DFT results

Task: estimate the r²SCAN result for CaBi₁₅Ti₁₂O₄₈ (P1, triclinic).
Answer: energy of formation -2.33 eV per atom

Q: What does r²SCAN give for Co₂Ni₆Cu₃ (R3̄m, rhombohedral)?
A: The shear modulus is 89 GPa and the Young's modulus is 234 GPa.

Q: What does r2SCAN with HSE06 band edges give for B vacancy in Ca3(BO3)2 (R-3c)?
A: The unpaired electrons (charge +2) is 1, the unpaired electrons (charge +1) is 0.00, the unpaired electrons (charge 0) is 1, the unpaired electrons (charge -1) is 0.00, the unpaired electrons (charge -2) is 1 and the unpaired electrons (charge -3) is 0.00.

Task: estimate the LDA result for K2SrTa2O7 (I4/mmm) (at 3 GPa).
Answer: volume 13.4 Å³ per atom
When K2SrTa2O7 (I4/mmm) at ambient pressure is measured, the volume is 14.42 Å³/atom (diffraction).